Simulation summary

α-Ga4GeO8 | r²SCAN | m*_DOS,e: 0.29 m_0 | hole DOS mass: 6.97 m_0 | minimum energy separation to the next conduction band for states near the CBM: 2.70 eV | m*_e along the lightest axis: 0.27 m_0 | largest principal value of the conduction-band effective mass tensor: 0.32 m_0 | splitting between the spin-up and spin-down conduction band minima: 0.00 eV
Zn2Mo3O8 (P63mc, hexagonal), lattice parameters and atomic positions from r2SCAN+U | DD-RSH-CAM with spin-orbit coupling | theoretical smallest direct gap: 3.41 eV; vs observed: smallest direct gap 1.9 eV (single crystal, photoelectrochemical photocurrent spectrum)